First-principles data

amorphous (SiO2)0.609(ZrO2)0.241(La2O3)0.08(P2O5)0.069; r²SCAN+rVV10 (remark: a learned potential made the glass); constant-volume specific heat (harmonic approximation, 100 K) 0.219 kJ/(kg K); constant-volume specific heat (harmonic approximation, 150 K) 0.329 kJ/(kg K); constant-volume specific heat (harmonic approximation, 200 K) 0.417 kJ/(kg K); constant-volume specific heat (harmonic approximation, 250 K) 0.488 kJ/(kg K); constant-volume specific heat (harmonic approximation, 300 K) 0.546 kJ/(kg K); constant-volume specific heat (harmonic approximation, 400 K) 0.632 kJ/(kg K)
Li2TaIr4Al (No. 123); DFT (r2SCAN); volume per atom 13 Å³/atom
Hf2PtS4Se2 (No. 12); HSE06+D3(BJ); calculated band gap 0.9 eV
Y4Rh9Si5 (No. 166); DFT (r2SCAN); CIELAB lightness L* 83; CIELAB a* (+ red, − green) -4; color parameter b* 12; chroma in the CIE L*a*b* colour space 13
P31c Si3N4(10-10) on Pbcn Rh2O3(100); r²SCAN+rVV10 with HSE06 band edges; hole barrier from Si3N4 into Rh2O3 0.867 eV; electron barrier from Rh2O3 into Si3N4 4.45 eV
Mn4TiS8 (R-3m); DFT (r2SCAN); total magnetic moment per atom 0.5 Bohr magnetons per atom
ordered Ga0.5Al1.5O3 (No. 148), neutral vacant oxygen site, at (0.01, 0.71, 0.37), Wyckoff 18f, μ_O at the O-rich limit; DFT (r2SCAN); unrelaxed defect formation energy 6.85 eV; ΔM_tot 0.0 Bohr magnetons
Ru3AuAl4 (No. 47); DFT (r2SCAN); elastic stiffness constant C11 352 GPa; elastic stiffness constant C12 130 GPa; elastic stiffness constant C13 121 GPa; elastic stiffness constant C22 365 GPa; elastic stiffness constant C23 134 GPa; elastic stiffness constant C33 344 GPa
gallium tantalate (No. 65), +3% uniaxial deformation along [100]; DFT (r2SCAN); volume per atom 11 Å³/atom
Gd2B3C2 (No. 65); CHGNet 0.3.0 (machine-learned potential); volume per atom 12 Å³/atom
In6Al2O (Fm-3m); DFT (r2SCAN); volume per atom 23 Å³/atom
Li2HgAlF8 (No. 65); DFT (r2SCAN); average Bader charge of Li 0.93 e; average Bader charge of Hg 1.62 e; average Bader charge of Al 2.64 e; average Bader charge of F -0.76 e
Sr2(CN2)BrCl (No. 8); DFT (r2SCAN); calculated band gap 4.7 eV
ZnPt3O6 (Cmmm), Cl on O's site, site 4j at 0 0.15 0.5; DD-RSH-CAM (remark: further charges may be stable); (+/-) transition level above the valence band 1.05 eV; (+/-) transition level below the conduction band 0.31 eV
MnGa (No. 63), sheared by +3.6% between the [100] and [010] axes; DFT-LDA; total magnetic moment per atom 1.3 Bohr magnetons per atom
Nb7Zn6 (No. 166); DFT (r2SCAN); average Bader charge of Nb 0.45 e; average Bader charge of Zn -0.53 e
HgBe5Pd2Te8 (No. 115), temperature: 300; Boltzmann equation in PET-MAD, on a structure that the potential relaxed and DFT didn't; Tr(κL)/3 at 300 K (BTE, ML interatomic potential) 4.05 W m-1 K-1; lattice thermal conductivity along the most conductive direction at 300 K from the Boltzmann transport equation with a machine-learned potential 5.70 W m-1 K-1; smallest eigenvalue of κ_lat (ML potential, phonon BTE, T = 300 K) 0.73 W m-1 K-1; κph anisotropy ratio (max/min, 300 K, MLFF + BTE) 7.79; Tr(κL)/3 of the isotope-pure crystal at 300 K from the phonon Boltzmann equation with an ML interatomic potential 4.40 W m-1 K-1; mode-averaged relative phonon linewidth ⟨Γ/ω⟩ (MLFF + BTE, 300 K) 1.45 %
murdochite-type Ni6MnO8(100); the study of adsorption in HSE06 (starting from r²SCAN's structures); HSE06 adsorption energy of H2O -0.46 eV
Au2Br3Cl (Pm), at 4 GPa; optB86b-vdW (remark: doubtful); density of states within about 0.2 eV of the Fermi energy 0.540 states/eV per atom
Fe2SeS3 (Pm), at 300 K; DFT (r2SCAN); cutoff frequency for 50% of the phonon heat transport 131 cm-1; cutoff frequency for 90% of the phonon heat transport 248 cm-1
FeF3 (P42/mnm); r²SCAN+U; bulk modulus 49 GPa; vs observed: FeF3 (R-3c): bulk modulus 14 GPa (time-of-flight neutron powder diffraction to 8.28 GPa)
LaY3Mg (No. 12); DFT (r2SCAN); electron population outside the atomic regions per formula unit 0.03
Y6As3P2S (No. 12); DFT (r2SCAN); bulk modulus 87 GPa
V6CrNi (No. 65); DFT (r2SCAN); volume per atom 13 Å³/atom
HfTiAuN (No. 63); DFT (r2SCAN); elastic stiffness constant C11 360 GPa; elastic stiffness constant C12 92.7 GPa; elastic stiffness constant C13 136 GPa; elastic stiffness constant C22 276 GPa; elastic stiffness constant C23 179 GPa; elastic stiffness constant C33 325 GPa
Ta5Pd2 (No. 139), +1.6% (001) biaxial strain; DFT (r2SCAN); volume per atom 17 Å³/atom
TiCoBi (No. 216); r²SCAN+SOC (remark: The undoped crystal's own electrons and holes change the coefficient by 10 μV/K or more up to 10¹⁹ per cm³ at 900 K, and the second set's often at heavier doping and lower temperature too. Those values hang on the gap, and on giving electrons and holes the same relaxation time. HSE06 gives these bands a gap of 1.10 eV); undoped electrical conductivity over relaxation time at 600 K 0.0013 ×10¹⁸ per Ω m s; undoped electrical conductivity over relaxation time at 900 K 0.061 ×10¹⁸ per Ω m s
CaTa2O(P4O13)(P2O7) (No. 12), lanthanum dopant on a calcium site; r²SCAN with HSE06 band edges (remark: further charges may be stable); number of unpaired electrons in the +1 charge state 0.00; number of unpaired electrons in the 0 charge state 1
Zr3Ni4 (No. 148); DFT (r2SCAN); Drude plasma frequency 2.57 eV; r.m.s. Fermi speed 2.64 ×10⁵ m/s; interconnect figure of merit ρλ 20.7 ×10⁻¹⁶ Ω m²; min. plasma freq. 2.29 eV; ωp,max 3.06 eV; ρλ product along the best axis 14.9 ×10⁻¹⁶ Ω m²
BaTiCuAs2 (No. 119); DFT (r2SCAN); volume per atom 23 Å³/atom
Fe39Co33B28 glass (at.%); DFT (r2SCAN) (remark: a learned potential made the glass); constant-volume specific heat (harmonic approximation, 500 K) 0.528 kJ/(kg K); constant-volume specific heat (harmonic approximation, 600 K) 0.539 kJ/(kg K)
Mn2NiCuAl2 (No. 12); DFT (r2SCAN); ΔEf -0.3 eV atom⁻¹